HfP2O6F2 (space group P-3m1) was studied in GW (G₀W₀@r2SCAN), where its calculated energy band gap equals 8.43 eV.
When Ag2GeS3 (Cmc21) is measured, the optical gap is 2.04 eV (extrapolated as for an indirect gap, at an unstated temperature, by diffuse reflectance, on a polycrystalline sample). Within HSE06, Ag2GeS3 (space group Cc) is found to have a calculated energy band gap of 1.54 eV.
Within HSE06, Mn4OF6 (space group P42/nmc) is found to have a calculated energy band gap of 4.11 eV.
A film, in (0001) orientation, of Mg4PdZn2 (≈7-Å-thick layer, indices in the ordered crystal's lattice basis) was studied in LDA, where its calculated energy band gap equals 0.00 eV.
Within r2SCAN, Gd3CoGe2 (space group Pnma) is found to have a calculated energy band gap of 0.00 eV.
NaBaP3O9 (space group P212121) (geometry optimized with r2SCAN) was studied in B3LYP, where its calculated energy band gap equals 7.74 eV.
Ga3AlTeSe3 (space group P3m1) ((0001)-plane biaxial strain: +1%) was studied in r2SCANh, where its calculated energy band gap equals 1.28 eV.
RhBrCl2 (space group C2/m) was studied in r2SCAN+rVV10, where its calculated energy band gap equals 1.52 eV.
orthorhombic perovskite NaCoF3 was studied in HSE06, where its calculated energy band gap equals 5.08 eV.
Within HSE06, Cd3Te2Se (space group Cc) is found to have a calculated energy band gap of 1.47 eV.
C14H10N2O6V (space group P-1) was studied in HSE06, where its calculated energy band gap equals 3.38 eV.
Within HSE06, Al5AsSb4 (space group R3m) (+2% [1-100] uniaxial strain) is found to have a calculated energy band gap of 0.98 eV.